Calculated properties

Within r2SCAN+rVV10, Pb3VO4(PO4) (space group R3) (no spin) is found to have a cell volume per atom of 14.2 Å3/atom.
Within r2SCAN+rVV10, monoclinic Ba8P5 (space group C2/m) is found to have a magnetic moment per atom of 0.07 Bohr magnetons per atom.
Within r2SCAN meta-GGA, orthorhombic BaSi6ON8 (space group Imm2) (evaluated at temperature T = 600 K) is found to have a phonon thermal conductivity of 7.3 W/mK, a monoisotopic lattice thermal conductivity of 7.4 W/mK, a lattice contribution to the thermal conductivity with 100 nm grains of 6.2 W/mK, a lattice contribution to the thermal diffusivity of 2.5 mm²/s, an isochoric volumetric heat capacity of 2.89 MJ/(m³ K) and a heat-capacity-weighted phonon–phonon linewidth in per cent of frequency of 1.5.
Measurements on Cr2BaAs2 (I4/mmm) find an ordered moment of 1.88 μB (ThCr2Si2 type tetragonal, for Cr, 2 K, powder neutron diffraction). tetragonal Cr2BaAs2 (space group I4/mmm) was studied in r2SCAN meta-GGA, where its largest sphere-integrated spin magnetisation equals 3.17 μ_B.